DFT results

ordered GaAs₀.₇₅P₀.₂₅ (P-43m, no. 215) by r²SCAN+rVV10 -> theoretical bandgap energy 1.34 eV [measured: GaAs0.75P0.25 (alloy, F-43m): band gap 1.72 eV (film, photoluminescence)]
Mg2VN3 (C2/c) by r²SCAN shifted to the HSE06 gap -> refractive index n (λ → ∞) 2.72, high-frequency dielectric constant 7.39, index of refraction at 589 nm 3.22, zero-frequency electronic birefringence Δn(0) 0.429, double refraction for 589 nm light 1.077, direct-transition absorption onset at α = 1 × 10⁴ cm⁻¹ 1.80 eV
C₉H₁₁NO₆S (P-1, no. 2) by r²SCAN+rVV10 shifted to the HSE06 gap -> refractive index at 589 nm in a direction 9° from the a axis 1.59, index of refraction at 12° to the b-axis for a wavelength of 589 nm 1.92, n at 589 nm along the indicatrix axis 29° from the crystallographic c axis 2.05
CaIn₂PbBr₆ (R3, no. 146), ε_[0001] = +1.5%, uniaxial by r²SCAN+SOC -> theoretical lowest direct bandgap 2.785 eV